Computed values

cubic K$_2$TeBr$_6$ (Fm$\bar{3}$m) | r2SCAN+rVV10 | calculated band gap: 1.98 eV [observed: K2TeBr6 (P21/c): optical gap 2.17 eV (optical)]
SrMgGe (Pnma), La on Sr's site | HSE06 (remark: further charges may be stable) | (+/0) charge transition level above the VBM: 0.39 eV | (+/0) charge transition level below the CBM: 0.00 eV
Zr6Au5In (Immm) | r²SCAN | N(E$_F$): 0.80 per eV per atom
NiTaSi (F$\bar{4}$3m), biaxial ε$_∥$ = +2%, (001) plane | PBEsol | min. optical phonon freq. at Γ (imag. as negative): 223.3 cm^-1 | basal-plane resistivity due to electron-phonon scattering at 300 K: 62.78 μΩ·cm | e-ph resistivity at 300 K (I ∥ c): 58.24 μΩ·cm | electron-phonon coupling strength λ: 1.051 | electronic MFP λ$_e$ (T = 300 K): 1.733 nm
tetragonal TeO$_2$ (101)/SiC (110) (F$\bar{4}$3m) interface | r2SCAN+rVV10 | interface separation energy: 2.15 J/m² | shortest film–substrate distance: 1.65 Å | interface dipole Δ: -0.911 eV
Sn4Sb3Te (Cmmm), neutral Sn vacancy (next to 5 Sb and 1 Te), 32-atom cell | PBEsol | near-Fermi-level density of states (DOS, window half-width ≈ 0.4 eV): 0.507 states/eV per atom
Ga$_3$PtSr (I4mm), under 5 GPa pressure | HSE06 (remark: without LO-TO splitting) | highest Γ-point phonon frequency: 219 cm^-1
cubic TiN (100)/cubic YN (100) interface | r2SCAN+rVV10 (remark: this method failed a lab check: work of separation) | interface separation energy: 1.03 J/m²
C$_{32}$H$_{24}$Br$_4$N$_8$O$_{10}$Zn (P$\bar{1}$) | r2SCAN+rVV10 | energy above the hull (EAH): 301 meV per atom | atomisation energy per atom: 5.02 eV per atom | mass per unit volume: 2.13 g cm⁻³
goethite (FeO$_2$H) (Pnma) | r2SCAN+U | average volume of iron atoms by Bader partitioning: 7.7 Å3 | average volume of oxygen atoms by Bader partitioning: 12.8 Å3 | average volume of hydrogen atoms by Bader partitioning: 1.6 Å3
Mg$_3$LaP$_3$ (R$\bar{3}$) | r²SCAN | energy offset between the first and second valence bands: 0.13 eV
AlHo$_2$Si$_2$ (Immm) | r²SCAN | Ho 5d orbital occupancy per atom: 2.3 | DOS-weighted average of E − E$_F$ over occupied Ho 5d states: -2.09 eV | Al 3p orbital occupancy per atom: 2.2 | DOS-weighted average of E − E$_F$ over occupied Al 3p states: -3.41 eV | Si 3p orbital occupancy per atom: 3.0 | DOS-weighted average of E − E$_F$ over occupied Si 3p states: -3.03 eV